Laboratory data

- MgO (rock salt, Fm-3m, Z = 4): conventional cell volume (measured) 75 Å³
- Cs2TiCl6 (K2PtCl6 type, Fm-3m, 36 atoms per cell): conventional cell volume (measured) 1070 Å³
- Hf3P3Pd4 (Pnma, 40 atoms per cell, 295 K, diffraction): conventional cell volume (measured) 616 Å³
- Ho2Cu2O5 (Pna21, Z = 4, diffraction): conventional cell volume (measured) 472 Å³
- Li3GaF6 (C2/c, 120 atoms per cell, 293 K, diffraction): conventional cell volume (measured) 1230 Å³
- SrMn2As2 (P-3m1, Z = 1, X-ray diffraction): conventional cell volume (measured) 118 Å³
- BH5C6Br2 (Pbca, 112 atoms per cell, 173 K, diffraction): conventional cell volume (measured) 1540 Å³
- Ho2Ni12P7 (Zr2Fe12P7 type, P-6, 21 atoms per cell): conventional cell volume (measured) 261 Å³
- Ba3YB3O9 (P63cm, Z = 6, diffraction): conventional cell volume (measured) 1350 Å³
- Ba2TiSi2O8 (fresnoite, tetragonal, P4bm, 26 atoms per cell, single crystal): conventional cell volume (measured) 378 Å³
- Co2TiSn (Fm-3m, 16 atoms per cell): conventional cell volume (measured) 224 Å³
- CdP2O6 (Pbca, Z = 8, diffraction): conventional cell volume (measured) 926 Å³
- AsH7C4S2O2 (Fdd2, Z = 16, 122 K, diffraction): conventional cell volume (measured) 2760 Å³
- PtAs2 (sperrylite, Pa-3, 12 atoms per cell, X-ray diffraction): conventional cell volume (measured) 216 Å³
- C8H10MnO12 (P-1, Z = 1, 298 K, diffraction): conventional cell volume (measured) 303 Å³
- C6H10O2NI (P-1, 40 atoms per cell, 293 K, diffraction): conventional cell volume (measured) 423 Å³